Simulation summary

cesium rubidium yttrium bromide Cs2RbYBr6 in Fm-3m | DFT-r2SCAN | volume per atom: 43.3 Å^3/atom
Sr4Ca4Mn7TiO24 in Cm | r2SCAN+U | volume per atom: 10.8 Å^3/atom
anorpiment (As2S3), pressure: 1 GPa | r2SCAN+D3(BJ) | volume per atom: 23.4 Å^3/atom [measured: As2S3 (P-1) at ambient pressure: volume 24.42 Å³/atom (diffraction)]
Nb9Ni4Ge in I4/mcm | DFT-r2SCAN | volume per atom: 15.5 Å^3/atom
LaYCu10 intermetallic in Pmmm | DFT-r2SCAN | volume per atom: 15.0 Å^3/atom
Cd2GeSiP4 in I-4 | r2SCANh | volume per atom: 21.7 Å^3/atom
LaNi2P2 in I4/mmm | DFT-r2SCAN | volume per atom: 16.1 Å^3/atom [measured: volume 15.47 Å³/atom (diffraction)]
Ba2Pt2Zn in I4/mmm | DFT-r2SCAN | volume per atom: 29.0 Å^3/atom
Ti3RhC2 in P63/mmc | DFT-r2SCAN | volume per atom: 11.8 Å^3/atom
C12H4I4Se2S4 in P-1, pressure: 8 GPa | rVV10 | volume per atom: 14.3 Å^3/atom
Mn7Co5Po2 in Amm2 | DFT-r2SCAN | volume per atom: 17.1 Å^3/atom
C15H7N3S2 in P21/m | r2SCAN+rVV10 | volume per atom: 12.2 Å^3/atom
In2S3 in Pbcn | DFT-HSE06 | volume per atom: 21.4 Å^3/atom [measured: In2S3 (R-3c): volume 21.83 Å³/atom (diffraction)]
NaGeP in R3m | optB88-vdW | volume per atom: 22.0 Å^3/atom
Hf2Ge0.75Ni0.25 in I4/mcm, disordered solid solution | DFT-r2SCAN | volume per atom: 18.9 Å^3/atom
Fe2Ni intermetallic in Immm | DFT-r2SCAN | volume per atom: 11.6 Å^3/atom